Computed values

Compound, Symmetry, System, observed, Functional, Volume [Å3/atom]
Bi3SbS2Se4, Pm, -, -, PET-OMat-S+D3(BJ) (machine-learned potential), 27.0
Hf2ZrTa3Cr6, Cmmm, -, -, DFT-PBEsol, 15.2
orthorhombic ordered In0.75Al0.25As0.5Sb0.5, Cmm2, +0.5% uniaxial strain along [010], -, SevenNet-l3i5 (machine-learned potential), 31.3
xenotime YPO4, I41/amd, -, volume 11.94 Å³/atom (diffraction), DFT-r2SCAN, 12.0
orthorhombic Bi2SO6, Cmce, -, -, DFT-PBEsol, 11.7
monoclinic C20H14S2, P2_1/c, at 4 GPa, "C20H14S2 (P21/c) at ambient pressure: volume 10.11 Å³/atom (93 K, diffraction)", rVV10, 8.4
TaBrCl4, P-1, -, -, r2SCAN+rVV10, 27.1
Na2Zn4W4SiO16F6, C2/m, -, -, r2SCANh, 11.3
hexagonal BaPdO3, P6_3cm, -, -, DFT-r2SCAN, 15.1
tetragonal Fr2RbH3, I4/mmm, -1% biaxial strain in the (100) plane, -, DFT-r2SCAN, 31.6
Zr4N5, C2/m, -, -, DFT-r2SCAN, 13.2
orthorhombic BiSCl, Pnma, -, volume 25.33 Å³/atom (diffraction), r2SCAN+rVV10, 26.8
tetragonal Ba3SiO5, I4/mcm, -, volume 16.62 Å³/atom (diffraction), r2SCAN+rVV10, 16.4
cubic Ho5Tm3Os2Al2, F-43m, -, -, DFT-r2SCAN, 24.6
Cd3Be2STe4, Cm, -, -, PET-OMAD-S (machine-learned potential), 26.8
Ru3Co2Al5, R-3m, at 3 GPa, -, DFT-r2SCAN, 12.4
monoclinic Sr3InGa3, C2/m, -, -, DFT-r2SCAN, 29.1
tetragonal CaMnCoP2, I-4m2, -, -, DFT-r2SCAN, 16.1
hexagonal CsLaV2O7, P6_3/mmc, -, -, DFT-r2SCAN, 22.1
monoclinic Si3As2S3, C2, -, -, DFT-r2SCAN, 22.1
hexagonal ZrOsP, P-62m, -, -, DFT-r2SCAN, 15.3
hexagonal MnPd3Cu3, P6_3/m, -, -, DFT-r2SCAN, 13.5
trigonal RaPtPoO6, P312, -, -, DFT-r2SCAN, 16.9
trigonal CsPbSb, P3m1, -, -, PET-MAD-S 1.6 (machine-learned potential), 43.2
Ti(SO4)2·2H2O, P21/c, -, -, r2SCAN+rVV10, 10.3
Na2LaHoTe4, P2/m, -, -, r2SCAN+rVV10, 32.4
tetragonal ScHfIr2BiTe, I-4, -, -, DFT-r2SCAN, 21.5
orthorhombic ordered Mg0.5Hg0.5Te, Amm2, -, -, DFT-r2SCAN, 34.6
SrCu2Ga2Al, Cmcm, -, -, DFT-r2SCAN, 17.9
tetragonal MgFe2Pd9, I4/mmm, I4/mmm order with 56% unlike pairs, -, MACE-MPA-0 (machine-learned potential), 15.1
cubic HfMn, Fd-3m, -, -, DFT-r2SCAN, 17.6
tetragonal Ag4ZnAl3, I4/mmm, -, -, DFT-r2SCAN, 16.1